Simulation summary

Within GGA-PBEsol, BaSi2 [P6/mmm] (+1% uniaxial strain along [11-20]) is found to have an electronic density of states near the Fermi level (within about 0.2 eV) of 0.579 states/eV per atom, an average Fermi velocity of 5.487 10⁵ m/s, a strain energy per atom of 0.220 meV per atom and a uniaxial stress (+ tensile, − compressive) of 0.276 GPa.
Ta3V2C5 [I4/mmm] was studied in r2SCAN+SOC, where its electronic density of states near the Fermi level (within about 0.2 eV) equals 0.488 states/eV per atom.
A (311) slab of Ag (about 10 Å thick, with Al for the outermost Ag) was studied in r²SCAN, where its electronic density of states near the Fermi level (within about 0.2 eV) equals 0.334 states/eV per atom.
A (001) slab of La3Ag2Al4 (about 8 Å thick (on the ordered crystal's own axes), with Zn for the outermost Al) was studied in HSE12s, where its electronic density of states near the Fermi level (within about 0.2 eV) equals 0.720 states/eV per atom.
Within HSE03, the (110) surface of TiIrCoAl [P4mm] (10.6 Å film) is found to have an electronic density of states near the Fermi level (within about 0.2 eV) of 0.322 states/eV per atom.
Within LAK, CaRhSe3 [Cmcm] (+2% biaxial strain in the (001) plane) is found to have an electronic density of states near the Fermi level (within about 0.2 eV) of 0.554 states/eV per atom.
LaAg4Al2 [I4/mmm] was studied in r²SCAN, where its electronic density of states near the Fermi level (within about 0.2 eV) equals 0.397 states/eV per atom.
In experiments on unstrained Fe3Ga (Fm-3m), the ordered moment is 1.7 μB (for Fe). D03 Fe3Ga [Fm-3m] (+4.5% shear strain between [001] and [110]) was studied in DFT-LDA, where its electronic density of states near the Fermi level (within about 0.2 eV) equals 0.956 states/eV per atom, its average Fermi velocity equals 2.251 10⁵ m/s, its degree of spin polarisation around EF equals -42.50 % and its maximum local spin moment equals 2.403 μ_B.
Within HSE, a Ni6In2SnSb(11-20) slab [P-6m2] (6.2 Å film) is found to have an electronic density of states near the Fermi level (within about 0.2 eV) of 0.388 states/eV per atom.
Within DFT-LDA, Zr6RuCd2 [P-62m] is found to have an electronic density of states near the Fermi level (within about 0.2 eV) of 1.056 states/eV per atom.
NbTiSi [P-62m] was studied in r2SCAN+rVV10, where its electronic density of states near the Fermi level (within about 0.2 eV) equals 0.745 states/eV per atom.
Within r²SCAN, the (010) surface of Ta4W3 [Cm] (8.0 Å film) is found to have an electronic density of states near the Fermi level (within about 0.2 eV) of 0.787 states/eV per atom.
Within rev-vdW-DF2, HfSTe [P21/m] is found to have an electronic density of states near the Fermi level (within about 0.2 eV) of 0.124 states/eV per atom and a relative energy vs. the R-3m polymorph of -3.12 meV per atom.
Within r2SCAN-L, VPt [P4/nmm] is found to have an electronic density of states near the Fermi level (within about 0.2 eV) of 0.834 states/eV per atom and an average Fermi velocity of 3.415 10⁵ m/s.
Ta3Hf3GeSi2 [P-62m] was studied in r²SCAN, where its electronic density of states near the Fermi level (within about 0.2 eV) equals 0.460 states/eV per atom.
TiPt3Zn2 [P4/mmm] was studied in GGA-PBEsol, where its electronic density of states near the Fermi level (within about 0.2 eV) equals 0.571 states/eV per atom.
A sheet of MnSeTe was studied in mTASK, where its electronic density of states near the Fermi level (within about 0.2 eV) equals 0.329 states/eV per atom, its degree of spin polarisation around EF equals 67.85 % and its maximum local spin moment equals 3.926 μ_B.
Within AM05, TiWGeSi3 [C2] is found to have an electronic density of states near the Fermi level (within about 0.2 eV) of 0.350 states/eV per atom.
LaPtGe2 [Cmcm] (+3.6% uniaxial strain along [010], other dimensions held) was studied in GGA-PBEsol, where its electronic density of states near the Fermi level (within about 0.2 eV) equals 0.362 states/eV per atom, its strain energy per atom equals 13.47 meV per atom and its uniaxial stress (+ tensile, − compressive) equals 5.676 GPa.
Within BLYP, Ca2Au5Al2 [P4/mmm] (-0.5% biaxial strain in the (100) plane) (remark: doubtful) is found to have an electronic density of states near the Fermi level (within about 0.2 eV) of 0.478 states/eV per atom.
Ni3N [P6322] (+3% biaxial strain in the (10-10) plane) was studied in r2SCAN+rVV10, where its electronic density of states near the Fermi level (within about 0.2 eV) equals 0.587 states/eV per atom.
Co2Ag2Ir3 [Cm] (-0.8% biaxial strain in the (001) plane) was studied in GGA-PBEsol, where its electronic density of states near the Fermi level (within about 0.2 eV) equals 1.135 states/eV per atom, its degree of spin polarisation around EF equals -12.15 %, its maximum local spin moment equals 1.666 μ_B, its strain energy per atom equals 1.542 meV per atom and its mean in-plane stress (negative in compression) equals -2.304 GPa.
SrZn2 [P4/nmm] (on the lattice of SrAl2) was studied in r2SCAN+D3(BJ), where its electronic density of states near the Fermi level (within about 0.2 eV) equals 0.643 states/eV per atom.
Pt6MgAl [Fm-3m] was studied in mBEEF, where its electronic density of states near the Fermi level (within about 0.2 eV) equals 0.600 states/eV per atom.
Within r²SCAN, BaMgGa [P4/nmm] is found to have an electronic density of states near the Fermi level (within about 0.2 eV) of 0.677 states/eV per atom, a ħω_p (directional average) of 3.252 eV, an in-plane Drude plasma frequency of 3.927 eV, an intraband plasma energy for polarisation parallel to the c axis of 0.946 eV, a direction-averaged resistivity scaling figure of merit (ρ0λ) of 20.75 10⁻¹⁶ Ω m² and a bulk resistivity × MFP, basal plane of 14.26 10⁻¹⁶ Ω m².
a La2Rh2In3(100) slab [C2/m] (14.1 Å film) was studied in HSE, where its electronic density of states near the Fermi level (within about 0.2 eV) equals 0.604 states/eV per atom.
Hg2Cu3S3Te2 [R3m] was studied in r2SCAN+D3(BJ)-ATM, where its electronic density of states near the Fermi level (within about 0.2 eV) equals 0.593 states/eV per atom.
CaIn2Sb [P4/mmm] (at 3 GPa) was studied in DFT-LDA, where its electronic density of states near the Fermi level (within about 0.2 eV) equals 0.434 states/eV per atom.
LaZrPd6 [P4/mmm] (+1.5% uniaxial strain along [100], other dimensions held) was studied in GGA-PBEsol, where its electronic density of states near the Fermi level (within about 0.2 eV) equals 0.184 states/eV per atom, its strain energy per atom equals 2.776 meV per atom and its uniaxial stress (+ tensile, − compressive) equals 3.510 GPa.
SrPd2In [Pmma] (+2% biaxial strain in the (001) plane) was studied in vdW-DF-cx, where its electronic density of states near the Fermi level (within about 0.2 eV) equals 0.409 states/eV per atom.
Nb5Sn [Cmmm] was studied in DFT-LDA, where its electronic density of states near the Fermi level (within about 0.2 eV) equals 0.894 states/eV per atom.
Within rMS-RPBEl, GdCu2Al3 [P6/mmm] is found to have an electronic density of states near the Fermi level (within about 0.2 eV) of 0.263 states/eV per atom, a degree of spin polarisation around EF of -0.63 % and a maximum local spin moment of 6.890 μ_B.